compound & space group & case & functional & remark & result & experiment \\
\hline
WZ InP & - & - & r2SCAN & - & V/N 25.8 Å³ per atom & InP (F-43m): volume 25.41 Å³/atom (diffraction) \\
trigonal MgZnMo$_{3}$N$_{5}$ & #156 & - & a learned potential, quasi-harmonic to first order, on a structure that the potential relaxed and DFT didn't & - & mean linear thermal expansivity at 300 K calculated with a machine-learned force field (MLFF) 6.2 10⁻⁶/K; linear thermal expansivity α averaged over 300–1000 K with a machine-learned force field 7.7 10⁻⁶/K; average Grüneisen parameter at 300 K from a machine-learning potential 1.69; thermal pressure coefficient at 300 K from a machine-learning potential 5.18 MPa/K; lattice thermal expansion coefficient (1/a)(da/dT) at 300 K with an ML potential 5.8 10⁻⁶/K; MLIP-predicted axial thermal expansion coefficient α$_{b}$ at 300 K 5.8 10⁻⁶/K & - \\
C14 W$_{2}$Ni$_{3}$Si & - & - & r2SCAN & - & V/N 12.0 Å³ per atom & - \\
trigonal In$_{2}$AlN$_{3}$ & #156 & - & LDA & - & direction-averaged hole mass m$_{h}$ (harmonic mean) 0.192 m0 & - \\
monoclinic PtICl & #7 & - & r2SCAN+D4 & - & theoretical density 7.20 g/cm^3 & - \\
B1 PbTe & - & (001) in-plane biaxial strain of +1% & PBEsol & doubtful & orientationally averaged electronic relative permittivity ε$_{r}$,∞ 29.34; polarization-averaged long-wavelength refractive index 5.417 & PbTe (Fm-3m): electronic permittivity 34.3 (8e+18 carriers per cm³, 300 K, p-type, infrared reflectivity); unstrained PbTe (Fm-3m): refractive index 5.64 (infrared) \\
orthorhombic La$_{3}$GaO$_{6}$ & #36 & - & r2SCAN & - & conduction-band density of states effective mass 0.68 m0; effective electron mass m$_{n}$* in the direction of lowest mass 0.63 m0; electron effective mass in the heaviest direction 0.85 m0; energy of the next band above the CBM at the same k-point, relative to the CBM 0.70 eV; hole DOS mass 8.03 m0; m$_{h}$* along the lightest direction 2.08 m0 & - \\
orthorhombic NdAgTi$_{2}$O$_{6}$ & #63 & - & r2SCAN & - & electronic contribution to the dielectric constant 6.63; min. optical phonon freq. -130 cm^-1; maximum phonon frequency ω$_{max}$ at Γ (with NAC) 804 cm^-1; greatest of the three principal refractive indices 2.60; largest principal component of the Born dynamical charge on titanium 7.82 e & - \\
Li5Zn4 & P-3m1 & - & r2SCAN & - & theoretical density 3.76 g/cm^3; energy relative to the most stable decomposition products 6 meV atom⁻¹; cohesive energy E$_{c}$ 1.71 eV per atom; electronic density of states at the Fermi level N(E$_{F}$) 0.30 per eV per atom & - \\
orthorhombic MnPtGe & #62 & - & r2SCAN & - & formation enthalpy -0.48 eV per atom & - \\
Al4TeSSe2 & P3m1 & - & PBE+D3(BJ) & - & bulk elastic modulus 31 GPa & - \\
double perovskite Sr$_{2}$MgTeO$_{6}$ & #87 & - & r2SCAN & - & conduction-band density of states effective mass 0.44 m0; effective electron mass m$_{n}$* in the direction of lowest mass 0.43 m0; electron effective mass in the heaviest direction 0.47 m0; energy of the next band above the CBM at the same k-point, relative to the CBM 2.66 eV; hole DOS mass 7.09 m0; m$_{h}$* along the lightest direction 1.15 m0 & - \\
CrNiP & P-62m & double counting: fixed, kelvin: 600 & PBEsol+DMFT at 600 K with a fixed double counting & - & magnetic-ion character at the poorer band edge in DMFT, set to 0 if gapless or if a wide band determines the gap 0.0 % & - \\
tetragonal In$_{2}$ZrBr$_{6}$ & #128 & - & r2SCAN+rVV10 & - & V/N 31.4 Å³ per atom & - \\
monoclinic NbAs$_{2}$ & #12 & - & PBEsol & - & V/N 17.7 Å³ per atom & volume 18.01 Å³/atom (295 K, diffraction) \\
BaBeH4 & P42/nmc & - & r2SCAN & - & magnetic moment per atom 0.00 Bohr magnetons per atom & - \\
3R-NbS$_{2}$ & #160 & freestanding sheet, 4-layer slab & PBE+D3(BJ) & - & energy of cleavage 0.58 J m⁻² & - \\
tetragonal ordered Mg$_{0.5}$Hg$_{0.5}$S & #115 & (001) in-plane biaxial strain of +1% & PBEsol & - & strain energy E$_{s}$ 0.640 meV atom⁻¹; average in-plane normal stress (+ tensile, − compressive) 0.450 GPa & - \\
BiSbSe$_{3}$ & - & freestanding sheet, parallel-stacked bilayer, Se on top of Se & SevenNet-l3i5+D3(BJ) (machine-learned potential) & - & interlayer binding energy E$_{b}$ of the two sheets 0.203 J m⁻² & - \\
trigonal ordered Ge$_{0.25}$Si$_{0.75}$ & #156 & (0001) in-plane biaxial strain of -2% & PBE & - & strain energy E$_{s}$ 11.39 meV atom⁻¹; average in-plane normal stress (+ tensile, − compressive) -4.405 GPa & - \\
orthorhombic AgFeSe$_{2}$ & #26 & - & r2SCAN+rVV10 & - & conduction-band density of states effective mass 6.24 m0; effective electron mass m$_{n}$* in the direction of lowest mass 1.41 m0; electron effective mass in the heaviest direction 15.83 m0; energy of the next band above the CBM at the same k-point, relative to the CBM 0.00 eV; hole DOS mass 0.98 m0; m$_{h}$* along the lightest direction 0.59 m0 & - \\
cubic BN & #216 & biaxially strained by -4.5% in the (001) plane, cell otherwise fixed & PBE & - & softest optical mode frequency at q = 0 (negative if unstable) 1167 cm^-1 & - \\
hexagonal BaSr$_{2}$S$_{3}$ & #194 & - & PET-MAD, harmonic, on a structure that the potential relaxed and DFT didn't & - & minimum optical mode frequency at Γ from a machine-learning force field (MLFF, imaginary modes negative) 45 cm^-1; maximum phonon frequency at Γ from a machine-learned interatomic potential (no NAC) 281 cm^-1; phonon ω$_{min}$ over cell-doubling q (ML potential, < 0 if imaginary) 23 cm^-1; largest imaginary phonon frequency from a machine-learning potential (given as negative, 0 if none) 0 cm^-1; MLIP maximum phonon frequency 284 cm^-1; average phonon frequency from a machine-learning interatomic potential 151 cm^-1 & - \\
B1 ZrN & - & biaxially strained by +3.6% in the (001) plane, cell otherwise fixed & r2SCAN & - & phonon resistivity ρ$_{ph}$ perpendicular to c at T = 300 K 25.92 μΩ·cm; c-axis resistivity due to electron-phonon scattering at 300 K 17.46 μΩ·cm; EPC constant λ 1.135; mean free path of electrons at 300 K 3.256 nm & unstrained ZrN (Fm-3m): electron–phonon coupling constant 0.67; unstrained ZrN (cubic, Fm-3m): resistivity 20 μΩ cm (293 K); unstrained ZrN (fcc, Fm-3m): resistivity 21 μΩ cm \\